DFT results

Q: What does r2SCAN+rVV10 give for Hg2AsCl [Pmma, No. 51]?
A: The main component V_zz of the EFG tensor at As is 5.54 ×10²¹ V/m², the asymmetry parameter of the electric field gradient at As is 0.53, the modulus of the arsenic nuclear quadrupole coupling e²Qq/h is 41.7 MHz, the highest pure quadrupole resonance frequency of arsenic is 21.8 MHz, the main component V_zz of the EFG tensor at Cl is 7.96 ×10²¹ V/m² and the asymmetry parameter of the electric field gradient at Cl is 0.19.

Task: estimate the DFT (r2SCAN) result for Cu7Pt3 [C2/m, No. 12].
Answer: C46 5.7 GPa

Q: What does DFT (r2SCAN) give for WSc3N5 [C2/m, No. 12]?
A: The ρ is 5.86 g cm⁻³ and the E_coh is 6.47 eV/atom.

Experimentally, Bi12GeO20 (I23) has an optical gap of 3.0 eV (absorption edge, approximate).
Task: estimate the HSE06+D3 result for Bi12GeO20 [I23, No. 197].
Answer: calculated band gap 3.60 eV

Measurements on PtS2 (P-3m1) find a thermal conductivity of 85.6 W/(m K) (film, 4 nm, in the basal plane, 295 K, optothermal Raman).
Q: What does Boltzmann equation in r2SCAN+rVV10 give for platinum(IV) sulfide [P-3m1, No. 164] (remark: relaxed again to a c axis 8% longer than its try's)?
A: The coherence fraction κ_C/(κ_P + κ_C) at 300 K from r2SCAN BTE calculations is 0.09 %, the lattice thermal conductivity anisotropy ratio κ_max/κ_min at 300 K (BTE, r2SCAN) is 30.34, the lowest directional κ_L at 300 K (r2SCAN, phonon BTE) is 4.18 W/(m·K), the mean relative phonon linewidth at 300 K (BTE, r2SCAN) is 0.27 % and the direction-averaged lattice contribution to the thermal conductivity at 300 K from Boltzmann transport theory at the r2SCAN level is 85.91 W/(m·K).

Task: estimate the Boltzmann equation in r2SCAN result for Ag2MgGeSe4 [I-4].
Answer: coherence fraction κ_C/(κ_P + κ_C) at 300 K from r2SCAN BTE calculations 24.82 %, lattice thermal conductivity anisotropy ratio κ_max/κ_min at 300 K (BTE, r2SCAN) 1.19, lowest directional κ_L at 300 K (r2SCAN, phonon BTE) 0.46 W/(m·K), mean relative phonon linewidth at 300 K (BTE, r2SCAN) 6.02 % and direction-averaged lattice contribution to the thermal conductivity at 300 K from Boltzmann transport theory at the r2SCAN level 0.52 W/(m·K)

Q: What does DFT (r2SCAN) give for LaCa3 [R-3m, No. 166]?
A: The unscreened plasma frequency is 1.71 eV, the square root of the mean-square Fermi velocity is 2.34 ×10⁵ m/s, the product of electrical resistivity ρ and carrier mean free path λ is 43.5 ×10⁻¹⁶ Ω m², the minimum plasma energy ħω_p is 1.64 eV, the maximum plasma frequency is 1.75 eV and the product of bulk resistivity and mean free path (ρ_0λ) along the optimal axis is 42.8 ×10⁻¹⁶ Ω m².

Task: estimate the r2SCAN with HSE06 band edges result for C on O's site in Bi2Te2O5(TeO3)2 [P21/c] (site 4e at 0.24 0.17 0.39, in the growth that favours it most).
Answer: defect formation energy at the valence band maximum (q = +4) -1.92 eV, defect formation energy at the valence band maximum (q = +3) -0.16 eV, defect formation energy at the valence band maximum (q = +2) 1.81 eV, defect formation energy at the valence band maximum (q = +1) 4.14 eV, defect formation energy at the valence band maximum (q = -1) 8.25 eV and defect formation energy at the valence band maximum (q = -2) 10.44 eV

Q: What does r2SCAN with HSE06 band edges give for the point defect O_i in zircon lutetium vanadate (at the chemical potential limit most favorable to the defect)?
A: The defect formation energy at the valence band maximum (q = +2) is 1.42 eV, the defect formation energy at the valence band maximum (q = +1) is 1.50 eV, the defect formation energy at the valence band maximum (q = 0) is 2.57 eV, the defect formation energy at the valence band maximum (q = -1) is 5.89 eV and the defect formation energy at the valence band maximum (q = -2) is 8.95 eV.

Q: What does DFT (r2SCAN) give for RhThSi3 [I4mm, No. 107]?
A: The average Th Bader charge is 1.84 e, the average Rh Bader charge is -1.56 e and the average Si Bader charge is -0.09 e.

Task: estimate the DFT (r2SCAN) result for NiTaGe [P4/nmm, No. 129].
Answer: average Ta Bader charge 1.04 e, average Ni Bader charge -0.23 e and average Ge Bader charge -0.81 e

Task: estimate the r2SCAN+rVV10 result for BaHf4S8 [R-3m] (remark: metallic, and in good metals electrons carry most of the heat).
Answer: Pugh's ratio B/G 1.57, longitudinal sound velocity v_L 3.91 km/s, speed of sound (transverse waves) 2.30 km/s, mean sound speed 2.55 km/s, T_Debye 256 K and theoretical minimum κ_L 0.54 W/(m·K)

Q: What does DFT (r2SCAN) give for the (110) surface of Sc8C2N3 [C2/m] (16.6 Å film)?
A: The surface energy is 1.71 J/m^2.

Task: estimate the DFT (r2SCAN) result for CsCl-type CdSc.
Answer: rms atomic displacement of scandium per Cartesian direction at 298 K 0.101 Å and rms atomic displacement of cadmium per Cartesian direction at 298 K 0.114 Å

Q: What does hybrid DFT (HSE06) give for Mn2N3H5 [P-1, No. 2]?
A: The calculated minimum direct energy gap is 1.50 eV.

Q: What does DFT (r2SCAN) give for InNi4Mn [F-43m, No. 216]?
A: The number of electrons in occupied 5p states per In atom is 2.6 and the DOS-weighted average of E − E_F over occupied In 5p states is -4.18 eV.

Task: estimate the r2SCAN with HSE06 band edges result for Al on Cu's site in CuAlS2 [P-4m2] (remark: further charges may be stable).
Answer: transition level ε(2+/0) measured from the VBM 1.81 eV and transition level ε(2+/0) measured down from the CBM 0.94 eV

Q: What does DFT (r2SCAN) give for FeCoGaSi [F-43m]?
A: The free-carrier plasma energy without interband screening is 3.76 eV, the lowest plasmon energy is 20.99 eV, the fraction of incident sunlight absorbed by an opaque specimen is 49 %, the T_vis of a 10 nm film is 27 % and the interband ε_2 averaged over 800–2500 nm is 24.

Task: estimate the HISS result for Ti2GeC [R3m, No. 160] (remark: without LO-TO splitting).
Answer: maximum zone-center phonon frequency (no LO-TO splitting) 664 cm^-1

Task: estimate the DFT (r2SCAN) result for Ag5MgSc6 [Immm, No. 71].
Answer: C44 45.1 GPa, C55 19.2 GPa and C66 49.7 GPa

Task: estimate the DFT (r2SCAN) result for Sr6FeC2N7 [P2_12_12, No. 18] (at T = 300 K).
Answer: a-axis κ_ph within one 100 nm crystallite 1.4 W/(m·K), b-axis lattice thermal conductivity of a single 100 nm grain 0.86 W/(m·K) and intragranular κ_lat along the c axis (grain size 100 nm) 2.0 W/(m·K)

Task: estimate the r2SCAN+rVV10 with HSE06 band edges result for the point defect Cu_Cd in stannite-type CdCu2SiTe4 (at the chemical potential limit most favorable to the defect).
Answer: defect formation energy at the valence band maximum (q = 0) 0.55 eV and defect formation energy at the valence band maximum (q = -1) 0.59 eV

Q: What does DFT (PBEsol) give for CdH4O2BrCl [Cm] (on the lattice of MgH4O2BrCl) (remark: without LO-TO splitting)?
A: The maximum zone-center phonon frequency (no LO-TO splitting) is 3377 cm^-1.

Task: estimate the r2SCAN+rVV10 result for HfSbSiSe6 [P-1, No. 2].
Answer: ΔH_f -0.72 eV/atom

Task: estimate the HSE06+SOC result for holes in ZnPd2PtO6 [Cmmm].
Answer: max. power factor/τ (Seebeck magnitude ≥ 100 μV/K, T = 300 K) 21 ×10¹⁰ W/(m K² s)

Task: estimate the DFT (r2SCAN) result for AlY6S5 [C2/m, No. 12].
Answer: Y-4d N(E_F) per eV per Y atom 0.53, Al-3p N(E_F) per eV per Al atom 0.29 and S-3p N(E_F) per eV per S atom 0.069

Task: estimate the DFT (PBEsol) result for MgPb2S3 [Immm].
Answer: effective mass of electrons 0.24 mₑ

Q: What does DFT (r2SCAN) give for AlAg2Sc3 [Cmmm, No. 65]?
A: The ρλ along the worst axis is 14.5 ×10⁻¹⁶ Ω m².

Q: What does hybrid DFT (HSE06) give for a Ca_Hf-Sr_Hf pair in monoclinic hafnium dioxide [P2_1/c, No. 14] (remark: the host may rearrange around Ca_Hf–Sr_Hf(-2))?
A: The transition level ε(2-/4-) measured from the VBM is 2.19 eV and the transition level ε(2-/4-) measured down from the CBM is 3.49 eV.

Task: estimate the r2SCAN+U result for VInFeF6 [C2, No. 5].
Answer: number of electrons in occupied 3d states per Fe atom 6.1, normalized first moment of the occupied Fe 3d projected density of states about the VBM -3.29 eV, number of electrons in occupied 5s states per In atom 1.9, normalized first moment of the occupied In 5s projected density of states about the VBM -1.61 eV, number of electrons in occupied 5p states per In atom 0.3 and normalized first moment of the occupied In 5p projected density of states about the VBM -5.35 eV

Task: estimate the DFT (r2SCAN) result for TaCu2 [Fmmm].
Answer: calculated band gap 0.00 eV

Task: estimate the r2SCAN+U result for CrCaCsF6 [Imma, No. 74].
Answer: electron effective mass along [100] 0.57 mₑ, effective mass of electrons along the crystallographic c axis 24 mₑ and effective mass of electrons along the crystallographic b axis 43 mₑ